{"compound": "CPbSc3", "space_group": "Pm-3m, no. 221", "method": "rev-vdW-DF2", "softest optical mode frequency at q = 0 (negative if unstable) [cm^-1]": 122.6}
{"compound": "rocksalt SeSr", "space_group": "Fm-3m, no. 225", "system": "-2.4% uniaxial deformation along [110]", "method": "PBE0@PBE", "computed electronic band gap [eV]": 3.65, "lab value": "unstrained SeSr (NaCl type, Fm-3m): optical gap = 3.73 eV (300 K, absorption edge)"}
{"compound": "rocksalt HNi", "method": "PBEsol", "volume per atom [Å^3/atom]": 6.2}
{"compound": "F4MnRb", "space_group": "P2_1/c, no. 14", "method": "r2SCAN", "volume per atom [Å^3/atom]": 15.3}
{"compound": "Ag2AuSn", "space_group": "P-6m2, no. 187", "method": "PBEsol", "softest optical mode frequency at q = 0 (negative if unstable) [cm^-1]": 43.80, "electron MFP at 300 K [nm]": 10.16}
{"compound": "AgNO3", "space_group": "R3c, no. 161", "method": "an optimally tuned hybrid (PBE-based)", "optimally tuned short-range exact-exchange fraction [%]": 44.8, "quadratic spread of the Wannier function used to tune the functional [Å²]": 0.82}
{"compound": "LiNb3O8", "space_group": "P2_1/c, no. 14", "method": "HSE06, of the electrons alone, at long wavelengths", "refr. index": 2.175, "birefringence magnitude": 0.097}
{"compound": "Br3ClSe6", "space_group": "P1, no. 1", "method": "r2SCAN+D4", "crystallographic density Dx [g/cm³]": 4.23, "decomposition energy (negative if stable) [meV per atom]": 1}
{"compound": "Ba2Cl3Te", "space_group": "P1, no. 1", "method": "r2SCAN+rVV10", "volume per atom [Å^3/atom]": 31.8}
{"compound": "CoGeS4Zn", "space_group": "I-42m, no. 121", "system": "transition: Néel", "method": "r2SCAN fit to orders, Monte Carlo", "Néel point from a spin-model fit to magnetic orders [K]": 168}
{"compound": "tetragonal S2Si", "method": "PBEsol", "volume per atom [Å^3/atom]": 21.7, "lab value": "volume = 21.34 Å³/atom (diffraction)"}
{"compound": "MgCrO4·5H2O", "space_group": "P-1, no. 2", "method": "r2SCAN+rVV10", "computed direct band gap [eV]": 3.38}